composition	unit cell volume (experimental) [Å³]
ThPt4Ge12 (Im-3, Z = 2, powder, 300 K, X-ray diffraction)	634.5
ZnPH4C2N3O4 (Pca21, Z = 4, 296 K, diffraction)	646.4
CsSn2Cl5 (I4/mcm, 32 atoms per cell, diffraction structure refinement)	989.2
NpNi2 (Fd-3m, 24 atoms per cell, powder diffraction)	357.6
K2NaGaF6 (elpasolite, Fm-3m, 40 atoms per cell, X-ray diffraction)	560.7
KNO3 (R3m, hexagonal axes, Z = 3, 123 K, diffraction)	225.6
CuBiTeO (P4/nmm, Z = 2, polycrystal, X-ray diffraction)	154.9
FePt3 (L1_2 cubic, Pm-3m, Z = 1)	57.51